Calculated properties

We ran r²SCAN+U on ZnFeO4B (space group Pmc2_1) and found that its computed band gap is 2.0 eV.

We ran HSE06 hybrid DFT on the barium lanthanum fluoride BaLa2F8 (space group C2/m) and found that its computed band gap is 8.3 eV.

When the barium mercury chromium oxide BaHgCr2O8 (space group R-3) is calculated with HSE06 hybrid DFT, the computed smallest direct band-gap energy Eg,dir is 3.58 eV, the computed Eg (with SOC) is 3.47 eV and the computed smallest same-k valence-to-conduction gap with SOC is 3.54 eV.

We ran r²SCAN with HSE06 band edges on the NbNi3/Si(001) interface (remark: this method failed its lab check) and found that its barrier height ΦBn is 0.50 eV and its barrier height ΦBp is 0.61 eV.

When intermetallic MnIr2 (space group C2/m) is calculated with r2SCAN meta-GGA, the shear modulus G is 159 GPa and the Young's modulus of elasticity is 394 GPa.

We ran DFT (PBEsol) on Pd2AgSn2 (space group P-3m1) and found that its electronic density of states near the Fermi level (within about 0.2 eV) is 0.304 states/eV per atom, its ħω_p (directional average) is 5.386 eV, its ħω_p,ab is 5.483 eV, its c-axis Drude plasma frequency is 5.186 eV, its direction-averaged ρλ is 15.15 10⁻¹⁶ Ω m² and its ρ0λ within the basal plane is 14.55 10⁻¹⁶ Ω m².

When SrMo2O4(PO4)2 (space group P21/c) is calculated with r2SCAN meta-GGA, the mh at 2° to [100] is 6.3 m₀, the hole effective mass at 2° from the c* axis is 32 m₀ and the b-axis hole effective mass is 35 m₀.

When the mercury beryllium telluride Hg3BeTe4 (space group I-42m) is calculated with GW (G₀W₀@r²SCAN), the computed band gap is 0.9 eV.

We ran r2SCAN meta-GGA on the strontium ruthenium germanide SrRuGe3 (space group P6_3/mmc) and found that its maximum ρλ over the transport axes is 85.4 ×10⁻¹⁶ Ω m².

When C6H10N3O6PZn (space group P-1) is calculated with r²SCAN+rVV10, the elastic constant C44 is 8.0 GPa, the elastic constant C55 is 11.1 GPa, the elastic constant C66 is 12.8 GPa, the elastic constant C14 is 4.3 GPa, the elastic constant C15 is 3.7 GPa and the elastic constant C16 is -7.0 GPa.

Experiment gives MgZn2Se3 (alloy, P63mc) a thermal conductivity of 2.287 W/(m K) (295 K, photopyroelectric calorimetry). We ran PET-MAD-S 1.6 (machine-learned potential) on the magnesium zinc selenide MgZn2Se3 (space group Pmn2_1) and found that its lowest zone-center optical phonon frequency (negative if imaginary) is 44.37 cm^-1, its average lattice thermal conductivity at 300 K is 13.26 W/m-K and its isotopically pure lattice thermal conductivity κ_pure at 300 K, averaged over x, y and z is 13.99 W/m-K.

When the cesium scandium vanadium iodide CsScVI6 (space group P312) is calculated with r²SCAN+U+rVV10, the hole effective density of states (Nv) at 300 K is 7.1e+20 per cm³, the E(VB) − E(VB−1) in the spin channel of the valence-band maximum is 0.00 eV and the energy spacing ΔE between the α- and β-spin valence-band tops is 0.69 eV.